| compound | symmetry | method | birefringence | refractive index | experiment |
|---|---|---|---|---|---|
| Sr2CuTeO6 | I4/m | HSE06, on the structure from r2SCAN+U, of the electrons alone, at long wavelengths | 0.063 | 1.980 | - |
| double perovskite Sr$_{2}$MgWO$_{6}$ | I4/m | HSE06, of the electrons alone, at long wavelengths | 0.009 | 1.962 | - |
| Sc$_{6}$WO$_{12}$ | R$\bar{3}$ | r2SCAN, of the electrons alone, at long wavelengths | 0.053 | 2.226 | - |
| pyrochlore Lu$_{2}$V$_{2}$O$_{7}$ | - | HSE06, on the structure from r2SCAN+U, of the electrons alone, at long wavelengths | 0.000 | 2.355 | - |
| Ag$_{2}$AlBSe$_{4}$ | I$\bar{4}$ | r2SCAN, of the electrons alone, at long wavelengths | 0.091 | 2.650 | - |
| SrB$_{2}$O$_{4}$ | Pbcn | r2SCAN, of the electrons alone, at long wavelengths | 0.134 | 1.625 | refractive index = 1.65 (powder, at 589 nm, middle principal value, grain immersion) |
| chalcopyrite MgSnAs$_{2}$ | I$\bar{4}$2d | HSEsol, of the electrons alone, at long wavelengths | 0.111 | 3.044 | - |
| LiLuF$_{4}$ | P4/nbm | r2SCAN, of the electrons alone, at long wavelengths | 0.070 | 1.515 | LiLuF4 (scheelite, I41/a): refractive index = 1.494 (at 632.8 nm, along c, 300 K) |
| InB$_{3}$O$_{6}$ | C2 | r2SCANh, of the electrons alone, at long wavelengths | 0.102 | 1.608 | - |
| Ag$_{2}$MgSiS$_{4}$ | I$\bar{4}$2m | r2SCAN, of the electrons alone, at long wavelengths | 0.147 | 2.304 | - |
| RbTaS5 | P21/c | r2SCANh, of the electrons alone, at long wavelengths | 0.540 | 2.209 | - |
| V7SbO20 | P1 | r2SCAN, of the electrons alone, at long wavelengths | 0.311 | 2.362 | - |